Calculated properties

Ba$_{4}$Sr$_{6}$PdPt [C2/m]; LDA; theoretical E$_{g}$ 0.00 eV
Bi$_{2}$O$_{3}$(010) on top of SnO$_{2}$(101); r2SCAN+rVV10; interface separation energy 1.08 J/m2; minimum interfacial distance 1.97 Å; interface dipole Δ -1.28 eV
Cu$_{3}$In$_{7}$ [Im$\bar{3}$m]; r2SCAN; G 14.3 GPa; modulus of elasticity 39.9 GPa; Poisson ratio 0.40; density ρ 7.89 g cm⁻³; bulk modulus (K) 64.6 GPa; universal elastic anisotropy index 0.22
VRh$_{2}$Pt$_{4}$ [C2/m]; r2SCAN; maximum ρλ over the transport axes 12.0 ×10⁻¹⁶ Ω m²; transport spin polarization P$_{t}$ 3 %
TiNb$_{4}$ [R$\bar{3}$m]; PET-OMat-S (machine-learned potential); frequency of the lowest Γ-point optical mode (negative values denote imaginary frequencies) 123.7 cm^-1
RbLaSe2 [R-3m]; r2SCAN+rVV10; first-neighbor distance r(La–Se) 3.03 Å; first-neighbor distance r(Rb–Se) 3.46 Å
CaLaGa$_{2}$ [P4/mmm]; r2SCAN; enthalpy of formation -0.55 eV per atom
C24H30Fe4O14 [P-1]; r2SCAN+rVV10; Fe 3d PDOS per atom integrated over occupied states 6.0; mean energy of the filled iron 3d states measured from the valence band edge -4.01 eV; H 1s PDOS per atom integrated over occupied states 0.7; mean energy of the filled hydrogen 1s states measured from the valence band edge -6.17 eV; C 2p PDOS per atom integrated over occupied states 2.6; mean energy of the filled carbon 2p states measured from the valence band edge -6.23 eV
ScAg$_{4}$In [P6/mmm]; r2SCAN; EFG tensor eigenvalue V$_{zz}$ for In -14.6 ×10²¹ V/m²; η of the EFG at In 0.00; unsigned quadrupole coupling constant (QCC) of In 272 MHz; highest In NQR frequency 45.3 MHz
KTiVBr6 [C2/c]; r2SCAN+U+rVV10; energy above hull (E$_{hull}$) 22 meV/atom; density ρ 3.67 g cm⁻³
Cs$_{3}$Y$_{2}$(NH$_{2}$)$_{9}$ [R$\bar{3}$c]; r2SCAN; enthalpy of formation -0.60 eV per atom
monolayer WSe$_{2}$ stacked on monolayer MoSeS; HSE06 with r2SCAN's spin-orbit shift; theoretical bandgap of MoSeS 1.938 eV; theoretical bandgap of WSe$_{2}$ 1.720 eV
CeK2I4Cl2 [C2/m, no. 12]; r2SCAN+rVV10; unsigned quadrupole coupling constant (QCC) of Cl 3.62 MHz; highest Cl NQR frequency 1.82 MHz
WSe$_{2}$ (tungsten diselenide) [P$\bar{6}$m2]; HSE06+D3; volume per atom 20.8 Å3/atom; vs experimental value: WSe2 (P63/mmc): volume = 20.26 Å³/atom (diffraction)
Hf$_{2}$Ti$_{2}$BiSb [I4mm]; r2SCAN; enthalpy of formation -0.38 eV per atom
NdNiRu [Imma]; r2SCAN (remark: 4f moments left out; the magnetic order is undecided); magnetic moment 0.06 Bohr magnetons per atom
Sr$_{7}$Hf(BO$_{3}$)$_{6}$ [R$\bar{3}$], substitutional Be impurity at the B site (Be$_\text{B}$), optimal growth conditions for forming the defect; r2SCAN with HSE06 band edges; formation energy (charge +1, Fermi level at VBM) 1.79 eV; formation energy (charge 0, Fermi level at VBM) 2.43 eV; formation energy (charge -1, Fermi level at VBM) 3.91 eV
MgCd$_{3}$S$_{3}$Se [P3m1], under 3 GPa pressure; HSE06; frequency of the lowest Γ-point optical mode (negative values denote imaginary frequencies) 31.00 cm^-1
LuCuO$_{2}$ [P6$_{3}$/mmc]; r2SCAN shifted to the HSE06 gap; direct optical absorption onset E$_{onset}$ at 1 μm⁻¹ 4.26 eV; theoretical absorption threshold measured from the band-gap energy 0.35 eV; direct optical absorption onset E$_{onset}$ at 10 μm⁻¹ 4.34 eV; optical absorption coefficient for vertical transitions at a wavelength of 589 nm 0.00 per μm; photovoltaic efficiency limit of a 0.5 μm film from direct optical transitions 0.0 %
Ta$_{2}$NbVIr$_{4}$Ge$_{4}$ [I$\bar{4}$2m], (110) slab; r2SCAN (remark: may be polar); γ$_{surf}$ 2.50 J/m2
Tl$_{2}$PrBiS$_{4}$ [P2/m]; r2SCAN+rVV10 shifted to the HSE06 gap; long-wavelength refractive index 3.03; clamped-ion dielectric permittivity ε(∞) 9.21; n(589 nm) 3.59; long-wavelength refractive-index anisotropy 0.054; refractive-index anisotropy at 589 nm 0.150; direct optical absorption onset E$_{onset}$ at 1 μm⁻¹ 1.96 eV
Cs$_{2}$Te$_{2}$ [Pbam], (010) slab, Cs-terminated, with Te beneath, from the bulk band edges; r2SCAN+rVV10; surface electron affinity χ 1.66 eV
Rb24Th12Se37 [P1]; r2SCAN+rVV10; volume per atom 34.2 Å3/atom
Ba$_{3}$CdTa$_{2}$O$_{9}$ (barium cadmium tantalate) [P$\bar{3}$m1], Ta-on-Cd antisite defect (Ta$_\text{Cd}$); r2SCAN with HSE06 band edges (remark: further charges may be stable); (3+/2+) thermodynamic transition level above the valence band edge 4.39 eV; (3+/2+) thermodynamic transition level below the conduction band edge 0.70 eV; (2+/0) thermodynamic transition level above the valence band edge 4.60 eV
melt-quenched amorphous silicon yttrium oxynitride (Y/(Si+Y) = 0.27, N/(N+O) = 0.48); r2SCAN+rVV10 (remark: a learned potential made the glass); harmonic specific heat at 100 K 0.194 J g⁻¹ K⁻¹; harmonic specific heat at 150 K 0.315 J g⁻¹ K⁻¹; harmonic specific heat at 200 K 0.420 J g⁻¹ K⁻¹; harmonic specific heat at 250 K 0.507 J g⁻¹ K⁻¹; harmonic specific heat at 300 K 0.579 J g⁻¹ K⁻¹; harmonic specific heat at 400 K 0.684 J g⁻¹ K⁻¹
kaliochalcite (KCu$_{2}$H$_{3}$S$_{2}$O$_{10}$); r2SCAN; G 31.6 GPa; modulus of elasticity 79.5 GPa; Poisson ratio 0.26; density ρ 3.44 g cm⁻³; bulk modulus (K) 51.9 GPa; universal elastic anisotropy index 0.77
Cd$_{0.5}$Fe$_{0.5}$Pt [P4/mmm], random substitutional alloy; r2SCAN; mixing energy per atom (ΔE$_{mix}$) 71.5 meV/atom; symmetric Margules parameter W 0.572 eV per shared site; spin magnetisation per atom 0.94 Bohr magnetons per atom; density ρ 14.87 g cm⁻³; relative excess volume V^E/V$_{Vegard}$ 1.1 %
UCoP2 [P4/nmm]; r2SCAN; local magnetic moment on U 2.04 μB; local magnetic moment on Co 0.29 μB
CaTiAu2Ge [I-4m2]; optPBE-vdW; enthalpy of formation -0.54 eV per atom
NbV$_{2}$ [Fd$\bar{3}$m]; PBEsol; compression modulus 200 GPa
C18H24F12N8NiP2 [P-1]; r2SCAN+SOC; valence-band spin splitting 0.00 meV; valence-band spin-splitting strength α$_{v}$ 0.00 eV Å; spin splitting of the conduction band 0.00 meV; conduction-band spin-splitting coefficient α 0.00 eV Å
melt-quenched amorphous La–Al–O (20 at.% La, 20 at.% Al and 60 at.% O), B interstitial (B$_\text{i}$), arithmetic mean over sites; r2SCAN (remark: the same calculation in HSE06 failed its lab check; a learned potential made the glass); (3+/2+) thermodynamic transition level above the valence band edge 3.40 eV; (2+/+) thermodynamic transition level above the valence band edge 2.73 eV; (3+/+) thermodynamic transition level above the valence band edge 3.06 eV